Task: estimate the r²SCAN result for KCoZnH6 (space group P312).
Answer: mean net atomic charge of K from Bader analysis 0.84 e, mean net atomic charge of Co from Bader analysis 0.48 e, mean net atomic charge of Zn from Bader analysis 0.92 e and mean net atomic charge of H from Bader analysis -0.37 e

Q: What does r2SCAN+U give for InCrF4 (space group C2/c, No. 15)?
A: The elastic modulus c44 is 59.4 GPa, the elastic modulus c55 is 21.7 GPa, the elastic modulus c66 is 26.7 GPa, the elastic modulus c15 is 7.2 GPa, the elastic modulus c25 is 0.3 GPa and the elastic modulus c35 is -15.0 GPa.

Q: What does r²SCAN give for Na5PuO6 (space group C2/m, No. 12) (T = 300 K)?
A: The κL along a is 2.6 W m-1 K-1, the b-axis lattice thermal conductivity is 2.4 W m-1 K-1 and the lattice part of the thermal conductivity along c is 2.5 W m-1 K-1.

Task: estimate the r²SCAN result for TlAgHfS3 (space group P21/m).
Answer: thallium electric field gradient (Vzz) -7.17 ×10²¹ V/m², EFG asymmetry (Tl) 0.42, silver electric field gradient (Vzz) -2.84 ×10²¹ V/m², EFG asymmetry (Ag) 0.61, hafnium electric field gradient (Vzz) -9.34 ×10²¹ V/m² and EFG asymmetry (Hf) 0.97

Q: What does r²SCAN give for Ba2Au4InSn3 (space group P-4m2, No. 115)?
A: The imaginary part of the interband dielectric function at 0.5 eV is 40, the imaginary part of the interband dielectric function at 0.75 eV is 26, the imaginary part of the interband dielectric function at 1 eV is 22, the imaginary part of the interband dielectric function at 1.25 eV is 21, the imaginary part of the interband dielectric function at 1.5 eV is 21 and the imaginary part of the interband dielectric function at 2 eV is 17.

Q: What does r2SCAN with hybrid band edges give for an amorphous LuN0.14O1.29/GaN gate stack (remark: a learned potential made the glass)?
A: The ΔEv (GaN relative to LuN0.14O1.29) is -0.05 eV.

Task: estimate the r²SCAN result for Rb3KBi4O12 (space group P4/mmm, No. 123).
Answer: root-mean-square Fermi speed ⟨v_F²⟩^(1/2) 2.65 10⁵ m/s, a-axis plasma energy ħω_p 2.50 eV, b-axis plasma frequency 2.50 eV and c-axis plasma energy ħω_p 2.47 eV

Q: What does r²SCAN give for BaGeN2 (space group I-42d, No. 122)?
A: The electron density-of-states effective mass is 3.2 m_0, the NC (300 K) is 1.4e+20 cm⁻³, the CB1–CB2 separation is 0.00 eV, the valence-band hole effective mass is 1.3 m_0, the DOS effective mass m*_DOS (holes) is 3.0 m_0 and the Nv at 300 K is 1.3e+20 cm⁻³.

Q: What does LAK give for YGa2 (space group P6/mmm, No. 191)?
A: The E_f is -0.71 eV atom⁻¹.
In experiments on YGa2 (P6/mmm), the formation enthalpy is -204 kJ/mol (by direct synthesis calorimetry).

Task: estimate the r²SCAN result for In8Se (space group I4/mmm, No. 139).
Answer: mean net atomic charge of In from Bader analysis 0.12 e and mean net atomic charge of Se from Bader analysis -0.97 e

Task: estimate the r²SCAN result for MgSe2O7 (space group P-1, No. 2) (T = 300 K).
Answer: volumetric heat capacity at constant volume 1.97 MJ/(m³ K)

Task: estimate the r2SCAN+U result for Ni2Mn3Ti(PO4)6 (space group P1).
Answer: Nv at 300 K 8.8e+20 cm⁻³, energy offset ΔE to the next same-spin valence band 0.65 eV and splitting between the highest spin-up and highest spin-down valence states 0.02 eV

Task: estimate the evGW@r2SCAN result for MgGaAlSeSTe2 (space group P1, No. 1) (+1.5% biaxial strain in (010), no Poisson relaxation).
Answer: calculated smallest direct gap 3.524 eV

Q: What does PET-OMat-S (machine-learned potential) give for Pt2CoIn (space group P4/mmm, No. 123)?
A: The E_f is -0.19 eV atom⁻¹.

Q: What does r²SCAN give for HgPd3O6 (space group Cmmm, No. 65)?
A: The mean Bader basin volume V_Bader of Hg is 16.4 Å³, the mean Bader basin volume V_Bader of Pd is 12.7 Å³ and the mean Bader basin volume V_Bader of O is 10.4 Å³.

Task: estimate the GGA-PBEsol result for V2InC (space group P63/mmc, No. 194).
Answer: weighted surface energy of the Wulff shape 2.014 J m-2, surface area fraction of the dominant form on the equilibrium crystal shape 40 %, flatness of the Wulff polyhedron 1, elongation of the Wulff shape 1.02, equilibrium crystal shape (ECS) sphericity Ψ 0.93 and formation energy of a 5 nm nanoparticle -0.222 eV atom⁻¹